DFT results

Task: estimate the r2SCAN result for YbAgGa₂(210) in #62.
Answer: adsorption energy of whole H2 in r2SCAN -0.18 eV

Task: estimate the r2SCAN+U result for K₂MnF₅ (potassium pentafluoromanganate(III)) in #15.
Answer: electron mass (along b) 5.2 m_e and electron mass (along a) 16 m_e

Q: What does r2SCAN give for Cs18Ti4O17 in P-1?
A: The theoretical band gap is 1.58 eV.

Q: What does r2SCAN give for CaPtSi₃ in #107?
A: The superconducting gap is 0.25 meV, the gap spread is 40 %, the London penetration depth is 50 nm, the coherence length is 410 nm, the Sommerfeld coefficient with phonon enhancement is 4.9 mJ/(K² mol of formula units) and the states of both spins at Fermi level is 0.27 per eV per atom.

Task: estimate the r2SCAN result for Cd₂Sn₂AsSb₃ in #5.
Answer: volume 33.2 Å³ per atom

Task: estimate the r2SCAN result for NaYbCu₂F₈ in #97.
Answer: formation energy -2.82 eV per atom

Q: What does r2SCAN+rVV10 give for CsCdAlSb₂ in #67?
A: The nearest neighbours (Cd–Sb) is 2.68 Å, the nearest neighbours (Al–Sb) is 2.73 Å and the nearest neighbours (Cs–Sb) is 3.97 Å.

Q: What does r2SCAN give for Fe₅Si₃ in #55?
A: The mean Bader charge (Fe) is 0.02 e and the mean Bader charge (Si) is -0.04 e.

Task: estimate the r2SCAN result for BaCu5ZnP2 in P4/mmm.
Answer: interband ε2 (0.5 eV) 6.6, interband ε2 (0.75 eV) 8.1, interband ε2 (1 eV) 17, interband ε2 (1.25 eV) 15, interband ε2 (1.5 eV) 9.5 and interband ε2 (2 eV) 14

Task: estimate the r2SCAN+rVV10 result for La₄Ag₃Sb₈ in #121.
Answer: unscreened plasma energy of free electrons 4.23 eV, least unscreened plasma energy over polarisations 2.15 eV, lowest plasmon 13.64 eV, sunlight absorbed by an opaque piece 48 %, daylight through a 10 nm film 33 % and width of hyperbolic range 0.00 eV

Q: What does r2SCAN with spin–orbit coupling give for LaSc₂Ni₉ in #166?
A: The spin magnetisation is 0.11 T.

Q: What does r2SCAN+SOC give for Ta₂NbWRu₂ in #65?
A: The density of states within about 0.2 eV of the Fermi level is 0.637 states/eV per atom.

Task: estimate the r2SCAN result for CoNi₆Pd in #225.
Answer: largest atomic moment 1.99 μB, magnetisation 0.86 T, size of the spin polarisation at Fermi level 68 % and lead of parallel spins over the best other order 81 meV per magnetic atom

Q: What does r2SCAN give for YRh₃Si₂ in #191?
A: The interband ε2 (3 eV) is 9.3 and the interband ε2 (5 eV) is 6.1.

Task: estimate the PBEsol result for AlPO₃Se in #1.
Answer: electron effective mass 0.46 electron masses

Task: estimate the r2SCAN result for AlVMoO₇ in #62 (remark: without LO-TO splitting).
Answer: highest zone-center phonon 1083 cm⁻¹

Task: estimate the PBEsol result for Zr₄Si₂CN in #164.
Answer: bulk modulus 170 GPa

Task: estimate the r2SCAN result for MoCr2PtN in P4/mmm.
Answer: nearest neighbours (Cr–N) 1.97 Å, nearest neighbours (Mo–N) 2.03 Å and nearest neighbours (Mo–Pt) 2.79 Å

Task: estimate the r2SCAN+D3(BJ) result for AsP₃ in #160 (biaxial ε_∥ = -2.25%, (0001) plane).
Answer: strain normal to the (0001) plane 20.01 %

Task: estimate the PET-OMat-S (machine-learned potential) result for Tl2SnCl6 in Fm-3m (-0.75% biaxial strain in the (001) plane).
Answer: volume 29.9 Å³ per atom
In the lab, unstrained Tl2SnCl6 (Fm-3m) shows a volume of 27.53 Å³/atom (diffraction).

Q: What does r2SCAN+rVV10 give for SiTe₂ (silicon ditelluride) in #122 (spin-unpolarized)?
A: The formation energy is -0.08 eV per atom.

Task: estimate the HSE06 result for a Cd dopant on a W site in WAl₁₂ in #204 (substituted fraction x = 1/4) (remark: doubtful).
Answer: density of states within about 0.4 eV of the Fermi level 0.242 states/eV per atom

Q: What does r2SCAN give for Sc₄PtCu₃ in #123?
A: The width of hyperbolic range is 0.00 eV and the mean interband ε2 from 800 to 2500 nm is 20.

Task: estimate the SCAN+rVV10 result for orthorhombic yttrium indium oxide (remark: doubtful: it includes the strain energy of another functional's geometry).
Answer: formation energy -2.92 eV per atom